Li3As [P63/mmc], +1% uniaxial strain along [0001] by RPBE → cell volume per atom 17.1 Å³/atom; vs experiment: unstrained Li3As (P63/mmc): volume = 16.27 Å³/atom (diffraction)
YSc4Si3 [P-31m, No. 162] by DFT (PBE) → magnetic moment 0.00 μB per atom
ScZrPt2 [Fm-3m, No. 225] by r2SCAN, from the optical spectrum → plasma frequency of the conduction electrons 6.34 eV
Rb2LiVS4 [Fddd] by r2SCAN+rVV10 → density ρ 2.73 g/cm³, energy relative to competing phases -20 meV per atom, energy of cohesion 3.95 eV per atom
SrCrSi2O6 [P4/m, No. 83] by r2SCAN+U → magnetic moment 0.00 μB per atom
AlBN2 [R3m, No. 160], +3% (0001) biaxial strain, out-of-plane dimension fixed by PET-OMat-S (machine-learned potential) → strain energy 25.58 meV per atom, average in-plane stress (tensile positive) 15.51 GPa
Na2TlBi [Fm-3m, No. 225] by r2SCAN meta-GGA → calculated smallest direct band-gap energy Eg,dir 0.46 eV
Li4BaTe3 [Cmcm] by HSE06 hybrid DFT → calculated smallest direct band-gap energy Eg,dir 2.86 eV
Tl4SnTeS2 [I4/mcm], no spin by r2SCAN meta-GGA → formation energy -0.36 eV per atom
6R-TaSe2 by optB86b-vdW → barrier height for layer gliding 2.60 meV Å⁻², interlayer sliding barrier (at the harder gap if there are two) 3.32 meV Å⁻²
Si9O16(OH)4 [I-4, No. 82] by DD-r2SCANH → difference between the lowest direct and fundamental band gaps (E_dir − Eg) in DD-r2SCANH 0.08 eV
Cs2NiSb2 [Pmma, No. 51] by r2SCAN meta-GGA → cell volume per atom 41.4 Å³/atom
NbRuAl2 [I-4m2, No. 119] by r2SCAN meta-GGA → formation energy -0.41 eV per atom
TiPtS4 [P2/m] by r2SCAN meta-GGA → direction-averaged hole mass mh (harmonic mean) 0.474 m₀
LiFe3O5 [P2_1, No. 4] by r2SCAN+U → formation energy -1.71 eV per atom
α-GeTe, (0001) plane strained biaxially by +1.6% by DFT (PBEsol) → single-crystal elastic constant C33 55.35 GPa, single-crystal elastic constant C44 19.10 GPa, strain energy 4.051 meV per atom, average in-plane stress (tensile positive) 1.539 GPa, ν_VRH 0.265, polycrystalline longitudinal sound velocity 3.397 km/s; vs experiment: unstrained GeTe (R3m): Poisson's ratio = 0.27 (resonant ultrasound spectroscopy at room temperature), longitudinal speed of sound = 3.3 km/s (polycrystal, resonant ultrasound spectroscopy)
VN [P-62m], on the lattice of TaN by r2SCAN meta-GGA (remark: doubtful) → average DOS within approximately ±0.2 eV of the Fermi level 0.371 states/eV per atom
BaZnSn [P6_3/mmc, No. 194] by r2SCAN meta-GGA → cell volume per atom 31.7 Å³/atom; vs experiment: volume = 31.37 Å³/atom (diffraction)
Ba3ZrTi2O9 [Amm2, No. 38], neutral zirconium on the titanium site (Zr_{Ti}), supercell of 30 atoms by HSE06 hybrid DFT → calculated widest DOS gap near the Fermi level EF 3.936 eV, calculated energy gap between occupied and unoccupied states 3.936 eV
CdSbS2Br [C2/m], start: r²SCAN by GW (G0W0 from r2SCAN) → calculated energy band gap 2.54 eV
Li2CaHfO4 [P2/c, No. 13] by HSE06 hybrid DFT → calculated energy band gap 6.43 eV
Pd2ZnH2 [I4/mmm, No. 139] by DFT (PBE) → formation energy -0.21 eV per atom
alpha-GeSe, two-dimensional crystal, 2 ML by r2SCAN+rVV10 (remark: doubtful) → energy of cleavage 0.48 J/m^2
Cu2Sc6S7 [R-3, No. 148] by DFT (PBE) → density ρ 3.94 g/cm³, energy of cohesion 5.03 eV per atom, DOS(EF) 0.31 per eV per atom
OsS2 [Pnnm, No. 58] by PET-OMAD-S (machine-learned potential) → Voigt–Reuss–Hill shear modulus 116.6 GPa, Hill-averaged Young's modulus 284.7 GPa, ν_VRH 0.220, polycrystalline longitudinal sound velocity 5.934 km/s, speed of sound (shear waves, polycrystal) 3.554 km/s, Debye temperature from elastic constants 472.1 K
Ca3H4(CN2) [R-3m] by r2SCAN+rVV10 → pressure derivative of the average refractive index (dn/dP) 5.59 10⁻³ per GPa, maximum acousto-optic figure of merit M2 for longitudinal waves 1.64 10⁻¹⁵ s³/kg, highest value of the Brillouin figure n⁷p²/(ρv) 546 10⁻⁹ m² s/kg
RbLaO2 [R-3m], at 5 GPa by DFT (PBEsol) → lowest zone-centre optic mode frequency (negative when imaginary) 75.04 cm^-1, Tr(κL)/3 at 300 K 6.478 W/mK, κL perpendicular to c at 300 K 7.773 W/mK, c-axis component of the lattice thermal conductivity tensor at 300 K 3.887 W/mK, κl,avg (300 K, no isotope scattering) 6.517 W/mK
LiDyS2 [P6_3mc, No. 186] by r2SCAN meta-GGA (remark: 4f levels left out) → calculated smallest direct band-gap energy Eg,dir 3.17 eV
MnWO4 [P2/c, No. 13] by r2SCAN+U → maximum atomic magnetic moment μ_max 4.18 μ_B, Js 0.00 T, lowest energy among non-FM spin configurations, referenced to FM -4 meV per magnetic atom; vs experiment: ordered moment = 4.5 μB (wolframite, monoclinic P2/c, for Mn, 9 K, neutron diffraction)
pyrite-type FeTe2 by TPSS (remark: doubtful: it includes the strain energy of another functional's geometry) → formation energy -0.13 eV per atom; vs experiment: FeTe2 (Pnnm): formation enthalpy = -17.2 kcal/mol (298 K)
cubic ReO3 [Pm-3m], -2.25% uniaxial strain along [110] by DFT (PBEsol) → lowest zone-centre optic mode frequency (negative when imaginary) 360.0 cm^-1, electron-phonon coupling constant λ 0.186, conduction-electron mean free path at 300 K 28.22 nm
InGaS2, sheet, two layers, parallel, S over S by r2SCAN meta-GGA (remark: doubtful) → valence band maximum below the vacuum level 6.71 eV